Computed values

Within PET-OMat-S (machine-learned potential), Nb2WO8 (Cm, monoclinic) (remark: without LO-TO splitting) is found to have an ω_max(Γ) of 973 cm⁻¹.
Within HSE06 hybrid DFT, TiZr2 (P6/mmm) (remark: without LO-TO splitting) is found to have an ω_max(Γ) of 195 cm⁻¹.
Within r2SCAN meta-GGA, karelianite (vanadium(III) oxide) (-2% biaxial strain in the (11-20) plane) (remark: doubtful; without LO-TO splitting) is found to have an ω_max(Γ) of 589 cm⁻¹.
ZnGaAlTe2Se2 (P1, triclinic) was studied in r²SCAN+rVV10 (remark: without LO-TO splitting), where its ω_max(Γ) equals 356 cm⁻¹.
InAl2N3 (P3m1) (+1.5% biaxial strain in the (10-10) plane) was studied in r2SCAN meta-GGA (remark: without LO-TO splitting), where its ω_max(Γ) equals 821 cm⁻¹.
Mg2In2Se5 (P-3m1, trigonal) was studied in r²SCAN+D3(BJ) (remark: without LO-TO splitting), where its ω_max(Γ) equals 305 cm⁻¹.
BaCaAgBi (F-43m, cubic) was studied in r²SCAN+rVV10 (remark: without LO-TO splitting), where its ω_max(Γ) equals 129 cm⁻¹.
Within r²SCAN+D3(BJ), C4H12F4O2Se2Sn2 (P-1, triclinic) (at 4 GPa) (remark: without LO-TO splitting) is found to have an ω_max(Γ) of 3223 cm⁻¹.
Sr2AuO2Br (R-3m, rhombohedral) was studied in MACE-MPA-0 (machine-learned potential) (remark: without LO-TO splitting), where its ω_max(Γ) equals 475 cm⁻¹.
Within r2SCAN meta-GGA, HgTaPd (P4/nmm, tetragonal) (on the lattice of HgHfPd) (remark: without LO-TO splitting) is found to have an ω_max(Γ) of 161 cm⁻¹.
Within MACE-MPA-0 (machine-learned potential), V4W3 (R-3m) (remark: without LO-TO splitting) is found to have an ω_max(Γ) of 251 cm⁻¹.
Si2CN4 (Aea2, orthorhombic) (+1.2% uniaxial strain along [100]) was studied in PET-MAD-S 1.6 (machine-learned potential) (remark: without LO-TO splitting), where its ω_max(Γ) equals 2266 cm⁻¹.
LiIrTe2 (P-3m1, trigonal) (+6.75% shear strain between [11-20] and [1-100]) was studied in PET-OMAD-S (machine-learned potential) (remark: without LO-TO splitting), where its ω_max(Γ) equals 332 cm⁻¹.
SnGe3C2 (Cm, monoclinic) was studied in r2SCAN meta-GGA (remark: without LO-TO splitting), where its ω_max(Γ) equals 963 cm⁻¹.
kieserite (MgSO4·H2O) was studied in r2SCAN meta-GGA (remark: without LO-TO splitting), where its ω_max(Γ) equals 3326 cm⁻¹. Measurements on it find a highest zone-centre phonon of 3367 cm⁻¹ (powder, 295 K, FTIR transmission in KBr).
Al4GaN5 (Immm) (-2.4% biaxial strain in the (001) plane) was studied in GGA-PBEsol (remark: without LO-TO splitting), where its ω_max(Γ) equals 792 cm⁻¹.
Within GGA-PBEsol, In4BiTe3 (I4/mmm, tetragonal) (remark: without LO-TO splitting) is found to have an ω_max(Γ) of 119 cm⁻¹.
Ti4AgAl3 (Pmmm, orthorhombic) was studied in PET-OMAD-S (machine-learned potential) (remark: without LO-TO splitting), where its ω_max(Γ) equals 319 cm⁻¹.
Within SevenNet-0 (machine-learned potential), Pb5Se4Te (C2/m) (+1.5% uniaxial strain along [001], other dimensions held) (remark: without LO-TO splitting) is found to have an ω_max(Γ) of 120 cm⁻¹.
Within r²SCAN+U, CoSb2O6 (P42/mnm) (remark: without LO-TO splitting) is found to have an ω_max(Γ) of 793 cm⁻¹.
HgCdSTe (R3m, rhombohedral) was studied in GGA-PBEsol (remark: without LO-TO splitting), where its ω_max(Γ) equals 257 cm⁻¹.
aluminum antimonide was studied in RPBE (remark: without LO-TO splitting), where its ω_max(Γ) equals 299 cm⁻¹. When it is measured, the highest zone-centre phonon is 319 cm⁻¹ (infrared reststrahlen reflectivity).
PbGe3 (R3m, rhombohedral) (on the lattice of SnGe3) was studied in PET-MAD-S 1.6 (machine-learned potential) (remark: without LO-TO splitting), where its ω_max(Γ) equals 281 cm⁻¹.
LuBiO4 (C2/c, monoclinic) was studied in GGA-PBEsol (remark: without LO-TO splitting), where its ω_max(Γ) equals 619 cm⁻¹.